Task: estimate the r2SCAN result for La3Y7 (C2/m).
Answer: mean atomic volume 34.6 Å3/atom

Q: What does r2SCAN give for YCo2Ga3 (P6/mmm)?
A: The mean atomic volume is 15.5 Å3/atom.

Q: What does optB88-vdW give for SnS2 (R-3m)?
A: The mean atomic volume is 23.5 Å3/atom.

Q: What does r2SCAN give for HoPd2Si (Pnma)?
A: The mean atomic volume is 17.3 Å3/atom.

Task: estimate the r2SCAN result for Sc2ZrS3 (P63/mmc).
Answer: mean atomic volume 17.7 Å3/atom

Q: What does r2SCAN give for TiMnRhSn (F-43m)?
A: The mean atomic volume is 14.7 Å3/atom.

Q: What does HSE06 give for ScRhGaAl4 (P4/mmm)?
A: The mean atomic volume is 16.8 Å3/atom.

Q: What does r2SCAN+rVV10 give for Li2Ba3I8 (C2/m)?
A: The mean atomic volume is 45.4 Å3/atom.

Task: estimate the r2SCAN result for Zr5SnSi2 (I4/mcm).
Answer: mean atomic volume 20.4 Å3/atom

Task: estimate the r2SCAN result for Nb3W2Mo2 (R-3m).
Answer: mean atomic volume 16.5 Å3/atom

Task: estimate the r2SCAN+rVV10 result for GaGeBi2 (R-3m).
Answer: mean atomic volume 30.4 Å3/atom

Q: What does r2SCAN give for Gd3OSF5 (Pm)?
A: The mean atomic volume is 14.6 Å3/atom.

Q: What does Stillinger-Weber (force field) give for HgZn5S3Se3 (P3m1)?
A: The mean atomic volume is 22.2 Å3/atom.

Task: estimate the SevenNet-0 (machine-learned potential) result for Zr2Ta2C3 (C2/m) (at 3 GPa).
Answer: mean atomic volume 13.5 Å3/atom

Q: What does PBEsol give for K2BiSbS2Te2 (P21/m) (2 + 2 superlattice)?
A: The mean atomic volume is 30.4 Å3/atom.

Task: estimate the r2SCAN result for HfNb3 (Immm).
Answer: mean atomic volume 19.0 Å3/atom

Q: What does r2SCAN+rVV10 give for a randomly substituted solid solution of Ca0.756Pb0.244Se (Fm-3m)?
A: The mean atomic volume is 26.7 Å3/atom.

Q: What does SCAN give for ordered Sn0.5Si0.5O2 (Cc)?
A: The mean atomic volume is 16.0 Å3/atom.

Q: What does r2SCAN+U give for KBaPuBr6 (P42nm)?
A: The mean atomic volume is 42.0 Å3/atom.

Q: What does r2SCAN+rVV10 give for CsAlThS4 (P21/m)?
A: The mean atomic volume is 27.8 Å3/atom.

Task: estimate the HSE06 result for CoRh3As4S4 (R3).
Answer: mean atomic volume 15.6 Å3/atom

Q: What does HSE06 give for Li3NbO4 (Pmn21)?
A: The mean atomic volume is 11.2 Å3/atom.
As measured, Li3NbO4 (C2/m) has a volume of 9.48 Å³/atom (300 K, diffraction).

Q: What does r2SCAN give for InScTl2Se4 (P2/m)?
A: The mean atomic volume is 26.9 Å3/atom.

Task: estimate the r2SCAN result for Mn3Ni12Si (P4/mmm).
Answer: mean atomic volume 11.0 Å3/atom

Q: What does r2SCAN give for Zn3HfNbN5 (P21)?
A: The mean atomic volume is 12.9 Å3/atom.

Task: estimate the r2SCAN+U result for Fe2AlCrO6 (Pna21).
Answer: mean atomic volume 10.2 Å3/atom

Q: What does rev-vdW-DF2 give for Sb4Se3 (R-3m) (+2% uniaxial strain along [1-100])?
A: The mean atomic volume is 29.4 Å3/atom.

Q: What does r2SCAN give for LiGaMn2O6 (R3) (spins ferromagnetic)?
A: The mean atomic volume is 9.1 Å3/atom.

Q: What does r2SCAN+D3(BJ) give for In2AlGaSSe3 (Pm)?
A: The mean atomic volume is 26.1 Å3/atom.

Q: What does PBEsol give for Ir3Ni2 (C2/m)?
A: The mean atomic volume is 12.7 Å3/atom.

Q: What does r2SCAN give for Zr3NiO (Cmcm)?
A: The mean atomic volume is 16.0 Å3/atom.

Q: What does HSEsol give for Ba2Rh2Zn (R-3m)?
A: The mean atomic volume is 32.5 Å3/atom.